Calculated properties

[r²SCAN] EuPb intermetallic [P4/mmm, tetragonal]: volume = 31.2 Å³ per atom; vs expt.: volume = 31.31 Å³/atom (diffraction)
[r²SCAN] niobium iron germanide NbFeGe [Ima2, orthorhombic], non-spin-polarized: volume = 14.0 Å³ per atom
[r²SCAN] nickel molybdenum selenide NiMo₆Se₈ [P1, triclinic]: volume = 20.9 Å³ per atom
[r²SCAN] Ba4MgZn [P4/mmm]: volume = 47.0 Å³ per atom
[GGA-PBEsol] lead zinc sulfide PbZn₅S₆ [P3m1, trigonal]: volume = 21.1 Å³ per atom
[MS-PBEl] BaSiCl₄F₂ [I4/mmm, tetragonal]: volume = 30.6 Å³ per atom
[PET-OMAD-S (machine-learned potential)] barium aluminum zirconium oxide BaAl₂ZrO₆ [P2₁/c, monoclinic], pressurized to 2.5 GPa: volume = 13.3 Å³ per atom
[r2SCAN50] barium strontium nickel sulfide BaSr₂NiS₄ [C2/c, monoclinic] (remark: not the ground state): volume = 26.5 Å³ per atom
[r²SCAN] SrAuBi intermetallic [P6₃/mmc, hexagonal]: volume = 30.0 Å³ per atom; vs expt.: volume = 28.80 Å³/atom (diffraction)
[r²SCAN] CoRuPd intermetallic [R3̄m, rhombohedral]: volume = 13.3 Å³ per atom
[r²SCAN] Ga₂SiO₅ [Cmcm, orthorhombic]: volume = 10.0 Å³ per atom
[HSE] cesium gallium oxide CsGaO₂ [C2/m, monoclinic]: volume = 14.6 Å³ per atom
[r²SCAN] molybdenum chromium carbide MoCrC [P2₁/c, monoclinic]: volume = 11.5 Å³ per atom
[r2SCAN+U] Ba₂Ni₃Fe₈Sb₂O₂₂ [C2/m, monoclinic]: volume = 11.7 Å³ per atom
[r²SCAN] Sr₅Bi₃ intermetallic [P6₃/mcm, hexagonal]: volume = 38.6 Å³ per atom
[r²SCAN] calcium zinc bismuth hydride CaZnBiH [P3m1, trigonal]: volume = 20.7 Å³ per atom
[r2SCAN+rVV10] N₂S₄O₂ [P1̄, triclinic]: volume = 18.1 Å³ per atom
[r²SCAN] potassium tin fluoride KSnF₅ [C2/c, monoclinic]: volume = 19.2 Å³ per atom
[r2SCAN+rVV10] Hf5NiPb3 [P63/mcm]: volume = 20.8 Å³ per atom
[r²SCAN] cobalt germanide Co₂Ge [P3̄m1, trigonal]: volume = 11.5 Å³ per atom
[r²SCAN] CaAgAu₂Al₂ intermetallic [P3̄m1, trigonal]: volume = 19.7 Å³ per atom
[r2SCAN+rVV10] ZnIn₃AsTe₄ [P1, triclinic]: volume = 32.2 Å³ per atom
[r2SCAN+rVV10] indium antimonide In₃Sb [P6₃/mmc, hexagonal]: volume = 26.9 Å³ per atom
[r2SCAN+rVV10] SbSe₃ [I4/mmm, tetragonal]: volume = 24.7 Å³ per atom